Hg2CdSeS2 (space group Cmc21), neutral Hg vacancy by r²SCAN -> change of the net moment by a vacancy 0.00 μB
ordered Sn0.5Ge0.4Si0.1 (space group Imm2), +2.25% shear strain between [001] and [100] by PBEsol -> lowest optical phonon at the zone centre (negative if imaginary) 33.97 cm⁻¹
DyRhIn5 (space group P4/mmm) by r²SCAN -> colour CIELAB (L*) 81, colour CIELAB (a*) 0.00, colour CIELAB (b*) -2, colour CIELAB (C*) 2
NbFeRuAl (space group F-43m) by r²SCAN -> mean phonon frequency 240 cm-1, Debye temperature of the mean phonon frequency 461 K, widest phonon gap 31 cm-1, zero point energy 44.7 meV/atom, isochoric specific heat at 298 K 0.320 J/(g K)
Ge4TeSe3 (space group R3m) by r²SCAN+rVV10 -> shear modulus 23.5 GPa, Young's modulus 58.2 GPa, Poisson ratio 0.24, density 5.56 g/cm³, hydrostatic bulk modulus 31.0 GPa, universal anisotropy index 4.2 [expt.: Ge4TeSe3 (alloy, P63mc): bulk modulus 20 GPa (synchrotron powder XRD in a diamond anvil cell)]
MnPd3 (space group P63/mmc) by revTPSS -> volume 14.5 Å³ per atom [expt.: MnPd3 (I4/mmm): volume 14.83 Å³/atom (diffraction)]
CuAlSnSe4 (space group I-4), +2% biaxial strain in the (001) plane by PBEsol -> volume 24.7 Å³ per atom
SrMgPF (space group P4/nmm) by HSE06 -> net magnetic moment 0.00 μB per atom
Na3Ag3As2 (space group R-3m) by PET-OMat-S (machine-learned potential) -> lowest optical phonon at the zone centre (negative if imaginary) 44.12 cm⁻¹
LaNb4O6 (space group P4/mmm) by PBEsol+DMFT at 600 K, paramagnetic -> mass enhancement by DMFT 1.16, electronic heat capacity coefficient γ by DMFT, per formula unit 16.5 mJ/(mol K²), instantaneous local moment by DMFT 1.574 μB, lasting local moment by DMFT 0.20 μB, paramagnet's gap by DMFT 0.0 eV
ThTi2O6 (space group C2/c) by r²SCAN -> density 6.43 g/cm³, energy above competing phases 2 meV/atom, cohesive energy 7.19 eV/atom [expt.: density 6.462 g/cm³ (α, single crystal, from lattice constants, X-ray)]
MgGa4S7 (space group Pmn21) by r²SCAN -> shear modulus 20.3 GPa, Young's modulus 49.1 GPa, Poisson ratio 0.21, density 3.07 g/cm³, hydrostatic bulk modulus 28.3 GPa, universal anisotropy index 0.82
ordered Ga0.5Al0.5Sb (space group I-42d), holes by HSE06+SOC -> Seebeck coefficient at 600 K (doping 1e+18 per cm³) 507 μV/K, Seebeck coefficient at 600 K (doping 1e+19 per cm³) 312 μV/K, Seebeck coefficient at 600 K (doping 1e+20 per cm³) 141 μV/K, Seebeck coefficient at 600 K (doping 1e+21 per cm³) 52 μV/K
ZrCr2/H-terminated diamond (111) metal-semiconductor junction by r²SCAN with HSE06 band edges (remark: this method failed its lab check) -> electron barrier 3.55 eV, hole barrier 1.75 eV
Hf2IrCu (space group P4/mmm) by r²SCAN -> states at Fermi level with spin-orbit coupling 0.69 per eV per atom, cohesive energy with spin-orbit coupling 6.19 eV/atom
RbSnSbI6 (space group P312) by r²SCAN+rVV10 -> quadrupole coupling size (I) 520 MHz, highest NQR line (I) 138 MHz
ordered Sn0.5Ge0.125Si0.375 (space group P3m1), at 3 GPa by PET-OMAD-S (machine-learned potential) -> volume 25.6 Å³ per atom
WMoSe2Te2, neutral Te vacancy in a sheet, 36-atom cell by LDA (remark: doubtful) -> ionization potential 5.30 eV
HfTiNb (space group C2/m) by r²SCAN -> volume 19.2 Å³ per atom
Ti4NiZn (space group P4/mmm), (1 1 0)-oriented surface, 6.3 Å film by r²SCAN+rVV10 -> net magnetic moment 0.51 μB per atom
PrAg2Al3 (space group P6/mmm) by r²SCAN -> bulk modulus 94 GPa
orthorhombic calcium titanium trioxide (space group Pnma), Ca on the Ti site by HSE06 (remark: further charges may be stable; By its imaginary polar vibration the perfect crystal would distort at 0 K, and these numbers are for the undistorted form) -> transition level below conduction band (0/-1) 3.27 eV, transition level above valence band (-1/-2) 0.82 eV, transition level below conduction band (-1/-2) 3.10 eV
La2Ni4Sb3P (space group P-4m2) by r²SCAN -> electrons per atom (filled shells, La 5d) 2.3, band centre from the Fermi level (filled shells, La 5d) -2.94 eV, electrons per atom (filled shells, La 4f) 0.2, band centre from the Fermi level (filled shells, La 4f) -1.86 eV, electrons per atom (filled shells, Ni 3d) 8.9, band centre from the Fermi level (filled shells, Ni 3d) -1.97 eV
AuNpI5 (space group C2/c) by r²SCAN+rVV10 -> computed least direct gap 0.84 eV, computed band gap with spin-orbit coupling 0.77 eV